Simulation summary

Task: estimate the PET-OMat-S (machine-learned potential) result for hR3-CaSi2 (uniaxial strain ∥ [1-100]: -2.4%).
Answer: volume per atom 22.3 Å³ per atom
In experiments on unstrained CaSi2 (P-3m1), the volume is 22.25 Å³/atom (diffraction).

Q: What does DFT (LDA) give for SnAs [I4mm, #107]?
A: The volume per atom is 23.6 Å³ per atom.

Task: estimate the revPBE result for InGaN2 [R-3m, #166].
Answer: volume per atom 11.5 Å³ per atom

Task: estimate the DFT (r2SCAN) result for Rh9Ti7 [Cmm2, #35].
Answer: volume per atom 14.6 Å³ per atom

Q: What does rev-vdW-DF2 give for TiBr3 [Pm-3m, #221]?
A: The volume per atom is 33.2 Å³ per atom.
Experimentally, TiBr3 (R-3) has a volume of 28.21 Å³/atom (diffraction).

Q: What does r2SCAN+U give for ReMnCl6 [P-31m, #162]?
A: The volume per atom is 27.4 Å³ per atom.

Q: What does r2SCAN+U+rVV10 give for MoSbCl8 [Immm, #71]?
A: The volume per atom is 25.7 Å³ per atom.

Task: estimate the DFT (r2SCAN) result for LiLaAs2 [P4/nmm].
Answer: volume per atom 22.0 Å³ per atom

Task: estimate the DFT (r2SCAN) result for FeCa3As3 [Pnma, #62].
Answer: volume per atom 24.1 Å³ per atom

Q: What does DFT (r2SCAN) give for A15 IrNb3?
A: The volume per atom is 17.0 Å³ per atom.
Measurements on it find a volume of 16.92 Å³/atom (diffraction).

Task: estimate the r2SCAN+rVV10 result for CuCs2Sb [Cmcm, #63].
Answer: volume per atom 39.0 Å³ per atom

Task: estimate the DFT-PBEsol result for AlInN2 [R-3m, #166] (under biaxial strain of -1% in the (0001) plane).
Answer: volume per atom 10.3 Å³ per atom

Task: estimate the DFT (r2SCAN) result for AcI [Fm-3m, #225].
Answer: volume per atom 37.5 Å³ per atom

Q: What does DFT (r2SCAN) give for IrHgCsF6 [Imma, #74]?
A: The volume per atom is 18.1 Å³ per atom.

Task: estimate the r2SCAN+U result for InF3 [R-3c, #167].
Answer: volume per atom 14.8 Å³ per atom
In the lab, InF3 (R-3c) shows a volume of 15.19 Å³/atom (diffraction).

Task: estimate the r2SCAN+U result for CuFeOF3 [C2].
Answer: volume per atom 11.2 Å³ per atom

Task: estimate the DFT-PBE result for NbAs [I41md] (at 5 GPa).
Answer: volume per atom 17.2 Å³ per atom
As measured, NbAs (I41md) at ambient pressure has a volume of 17.39 Å³/atom (diffraction).

Q: What does r2SCAN+U give for ReVCl6 [P-31m, #162]?
A: The volume per atom is 26.2 Å³ per atom.

Q: What does DFT (r2SCAN) give for Ni2Sc [Fd-3m, #227]?
A: The volume per atom is 13.4 Å³ per atom.
In the lab, Ni2Sc (Fd-3m) shows a volume of 13.84 Å³/atom (diffraction).

Task: estimate the DFT (r2SCAN) result for AuK2Sb [Cmcm, #63].
Answer: volume per atom 34.1 Å³ per atom

Task: estimate the r2SCAN+rVV10 result for AlPbF5 [P4/nmm, #129].
Answer: volume per atom 11.6 Å³ per atom

Task: estimate the DFT (r2SCAN) result for Co3O2F4 [C2/m, #12].
Answer: volume per atom 10.6 Å³ per atom

Q: What does r2SCAN+rVV10 give for Sb3AsO6 [R-3m]?
A: The volume per atom is 16.8 Å³ per atom.

Q: What does r2SCAN+rVV10 give for TaSbBrF7 [P1, #1]?
A: The volume per atom is 17.5 Å³ per atom.